DFT (PBEsol) predicts that BaBiN3 (Pm-3m) has a formation energy from the elements of 0.8 eV atom⁻¹.
r2SCAN+rVV10 gives RbMgAsCl6 (P312) an electron DOS effective mass of 2.9 m_e, an effective density of states for electrons at T = 300 K of 1.2e+20 per cm³, a gap to the next-higher conduction band of 0.23 eV, an effective mass of holes of 23 m_e, a m*_DOS,h of 26 m_e and an effective density of states for holes at T = 300 K of 3.4e+21 per cm³.
r2SCAN+rVV10 gives ScAl3(111) (Pm-3m) grown on MgAl2Se4(0001) (R-3m) a shortest film–substrate distance of 3.36 Å and an interface dipole potential step ΔV of 0.40 eV.
r2SCAN meta-GGA predicts that CsTlPb (Cm) has an electronic density of states N(EF) with SO coupling of 0.41 per eV per atom.
r2SCAN+rVV10 gives Er7Ga2Si6 (Immm) (remark: 4f levels left out) a theoretical E_gap of 0.0 eV.
PET-OMat-S (machine-learned potential) predicts that Mn2FeSn (F-43m) has a cell volume per atom of 14 Å^3/atom.
r2SCAN meta-GGA gives VNi7Sb2As2 (I4/mmm) a magnitude of the spin contribution to the vanadium magnetic moment in the presence of SOC of 0.60 μ_B and a net spin moment with SOC of 0.81 μB per formula unit.
r2SCAN meta-GGA gives In3Ga11 (Immm) a closest Ga–Ga contact distance of 2.57 Å and a first-neighbor distance r(In–Ga) of 3.09 Å.
r2SCAN meta-GGA predicts that fcc scandium dihydride has an EPC constant λ of 0.31, a share of the total EPC constant due to the three lowest-frequency phonon branches of 78 %, a critical temperature for superconductivity of 0.00 K, an anisotropic superconducting transition temperature of 0.00 K, an electronic specific heat coefficient γ including electron-phonon enhancement of 2.1 mJ/(K² mol of formula units) and a N_↑(EF) + N_↓(EF) of 0.22 per eV per atom.
optB86b-vdW gives B1 yttrium monosulfide an incompressibility of 101 GPa. In experiments on it, the bulk modulus is 96.9 GPa (single crystal, sound velocity at 30 MHz).
r2SCAN+rVV10 gives Fr3Rb2AuSb2 (R-3m) a hole eff. mass (ab plane) of 1.2 m_e and a mh* (∥ c) of 1.0 m_e.
HSE06 hybrid DFT gives H_i-N_O in hafnium silicate (HfSiO4) (I41/amd) (remark: N_O–H_i(-2) is lower with its parts further apart) a binding energy of the complex for N_O^- + H_i^- -> (N_O-H_i)^2- (isolated defects minus complex) of -0.48 eV.